Computed values

* Y5Co5In [Cmcm]: DFT (r2SCAN) electrons per atom (filled shells, Y 4d) 2.1, band centre from the Fermi level (filled shells, Y 4d) -1.85 eV, electrons per atom (filled shells, Co 3d) 7.9, band centre from the Fermi level (filled shells, Co 3d) -2.02 eV, electrons per atom (filled shells, In 5s) 1.2, band centre from the Fermi level (filled shells, In 5s) -6.14 eV
* amorphous 56ZnO–31.1GeO₂–9.3MgO–3.6Ga₂O₃ (mol%): r2SCAN+rVV10 (remark: a learned potential made the glass) harmonic heat capacity (500 K) 0.606 J/(g K), harmonic heat capacity (600 K) 0.627 J/(g K)
* cubic F₆LiV [Fm3̄m, cubic]: DFT-PBEsol (remark: without LO-TO splitting) highest zone-center phonon 677 cm⁻¹
* maricite sodium manganese(II) phosphate [Pnma, orthorhombic]: r2SCAN+U mean Bader basin volume (Na) 8.0 Å³, mean Bader basin volume (Mn) 10.5 Å³, mean Bader basin volume (P) 2.8 Å³, mean Bader basin volume (O) 14.7 Å³
* HfAgSi [P-6m2]: DFT (r2SCAN) interband ε2 (0.5 eV) 22, interband ε2 (0.75 eV) 24, interband ε2 (1 eV) 29, interband ε2 (1.25 eV) 38, interband ε2 (1.5 eV) 36, interband ε2 (2 eV) 22
* monoclinic Al₄AsNP₂ [Cm, monoclinic], same cell size and shape as Ga₄NP₂As: GFN1-xTB (tight binding) lowest optical phonon at the zone centre (negative if imaginary) 75.75 cm⁻¹
* orthorhombic Eu₂SiO₄ (europium orthosilicate) [Pnma, orthorhombic]: DFT (r2SCAN) energy above hull 10 meV/atom, cohesive energy 6.13 eV/atom, density 6.84 g/cm³; vs expt.: Eu2SiO4 (monoclinic, P21/c): density 6.67 g/cm³ (single crystal, 293 K)
* tetragonal GaSnY [I4₁md, tetragonal]: DFT (r2SCAN) width of hyperbolic range 0.00 eV, mean interband ε2 from 800 to 2500 nm 38
* tetragonal GaMn₂V [P4/mmm, tetragonal]: DFT (r2SCAN) magnetisation 0.91 T, spin polarisation at Fermi level 12 %; vs expt.: GaMn2V (Fm-3m): saturation moment per atom 0.47 μB (polycrystal, 5 K, magnetometry)
* hexagonal InSr [P6₃/mmc, hexagonal]: PET-OMAD-S (machine-learned potential) formation energy -0.3 eV per atom
* rhombohedral Rh₄Ru [R3̄m, rhombohedral]: DFT (r2SCAN) elastic constant (C11) 557 GPa, elastic constant (C12) 179 GPa, elastic constant (C13) 149 GPa, elastic constant (C33) 574 GPa, elastic constant (C44) 151 GPa, elastic constant (C14) -35.7 GPa
* orthorhombic Al₃As₄Ga₂P [Imm2, orthorhombic]: PET-OMAD-S (machine-learned potential) lowest optical phonon at the zone centre (negative if imaginary) 62.16 cm⁻¹
* BL MoCu₂Se₄: r2SCAN+rVV10 (remark: this method failed a lab check: work of separation) work of separation 0.320 J/m²
* monoclinic Ag₃P₂S₈Yb [C2/c, monoclinic]: DFT (r2SCAN) electrons per atom (filled shells, Ag 4d) 9.8, band centre from the Fermi level (filled shells, Ag 4d) -3.19 eV, electrons per atom (filled shells, Yb 5d) 1.8, electrons per atom (filled shells, Yb 4f) 13.4, band centre from the Fermi level (filled shells, Yb 4f) -1.33 eV, electrons per atom (filled shells, P 3p) 2.8
* tetragonal AgAu₄Sr₂Zn₃ [P4̄m2, tetragonal]: DFT (r2SCAN) volume 22 Å³ per atom
* trigonal Cd₂Hg₃MgTe₆ [P3m1, trigonal]: DFT-PBEsol elastic constant C44 11.36 GPa, Poisson's ratio (Hill average) 0.353, longitudinal speed of sound in a polycrystal 2.981 km/s, transverse speed of sound in a polycrystal 1.422 km/s, elastic Debye temperature 146.7 K
* orthorhombic Mg₃S₂Se [Immm, orthorhombic], Al incorporated on the Mg sublattice, 4i site at (0, 0, 0.33), under the growth conditions most favorable for the defect: r2SCAN with HSE06 band edges (remark: further charges may be stable) formation energy with Fermi level at valence band top (charge +1) -1.46 eV, formation energy with Fermi level at valence band top (charge -1) 4.69 eV
* orthorhombic NiPt₃Sc₄ [Pmmm, orthorhombic]: DFT (r2SCAN) shear modulus 46.2 GPa, Young's modulus 125 GPa, Poisson ratio 0.35, density 9.92 g/cm³, hydrostatic bulk modulus 141 GPa, universal anisotropy index 0.26
* Hf6MoPt [I4/mmm]: DFT (r2SCAN) bulk modulus 129 GPa
* monoclinic CrO₄W [Pc, monoclinic]: r2SCAN+U nearest neighbours (W–O) 1.85 Å, nearest neighbours (Cr–O) 1.97 Å
* CePaMoO6 [P-31c]: r2SCAN+U site moments (Ce) 0.25 μB, site moments (Pa) 0.06 μB, site moments (Mo) 1.63 μB
* CsHo2Ag3Te5 [Cmcm]: r2SCAN+rVV10 electron mass (along a) 0.23 m_e, electron mass (along c) 1.6 m_e, electron mass (along b) 2.3 m_e
* triclinic Cu₄O₄SSe [P1̄, triclinic]: r2SCAN+rVV10 calculated band gap 0.0 eV
* trigonal Al₃₅N₃₆Pt [P3m1, trigonal]: DFT (r2SCAN) largest atomic moment 0.36 μB, magnetisation 0.02 T
* FrTl2Cl3 [I4/mmm]: hybrid DFT (HSE06) calculated band gap 4.0 eV
* orthorhombic Si₂SrY [Amm2, orthorhombic]: DFT (r2SCAN) magnetic moment 0.0 μB per atom
* trigonal Li₂Pt(OH)₆ (lithium hexahydroxoplatinate(IV)) [P3̄, trigonal]: r2SCAN+rVV10 and r2SCAN strongest infrared line 3549 cm-1, strongest infrared line's intensity 4587 km/mol, total infrared intensity 10256 km/mol, highest polar longitudinal frequency 3632 cm-1
* In2HfN2 [R-3m]: DFT (LDA) (remark: doubtful: it includes the strain energy of another functional's geometry) formation energy -0.8 eV per atom
* monoclinic Cr₂Pd₅Pt₅ [C2/m, monoclinic]: DFT (r2SCAN) electrons per atom (filled shells, Cr 3d) 4.8, band centre from the Fermi level (filled shells, Cr 3d) -2.02 eV, electrons per atom (filled shells, Pd 4d) 9.3, band centre from the Fermi level (filled shells, Pd 4d) -2.92 eV, electrons per atom (filled shells, Pt 5d) 9.0, band centre from the Fermi level (filled shells, Pt 5d) -3.33 eV
* D022 vanadium trialuminide, [100]–[001] shear strain: +6.75%: vdW-DF-cx (remark: without LO-TO splitting) highest zone-center phonon 399 cm⁻¹
* orthorhombic MnCr₂O₄ (manganese chromite) [Pnma, orthorhombic]: r2SCAN+U largest spin moment within a sphere 4.29 μB, best other order less best altermagnet -27 meV per magnetic atom
* rhombohedral La₃MoO₆ [R3̄, rhombohedral]: r2SCAN+U mean Bader basin volume (La) 19.5 Å³, mean Bader basin volume (Mo) 13.3 Å³, mean Bader basin volume (O) 15.5 Å³